DFT results

BiSc2Se5 (No. 12) was studied in PET-MAD, harmonic, at constant volume, on a structure that the potential relaxed and DFT didn't, where its harmonic phonon heat capacity at 298 K calculated with a machine-learned potential equals 191.2 J/(mol K).

Within a learned potential, harmonic, at constant volume, on a structure that the potential relaxed and DFT didn't, Hf2OsBeB (No. 26) is found to have a harmonic phonon heat capacity at 298 K calculated with a machine-learned potential of 101.5 J/(mol K).

zinc-blende MgS was studied in a learned potential, harmonic, at constant volume, without any electrons' part, on a structure that the potential relaxed and DFT didn't, where its harmonic phonon heat capacity at 298 K calculated with a machine-learned potential equals 43.4 J/(mol K). In the lab, MgS (Fm-3m) shows a heat capacity of 45.6 J/(mol K) (298.15 K, evaluated compilation).

Within PET-OMat, harmonic, at constant volume, on a structure that the potential relaxed and DFT didn't, FeScTaO5 (No. 14) is found to have a harmonic phonon heat capacity at 298 K calculated with a machine-learned potential of 156.8 J/(mol K).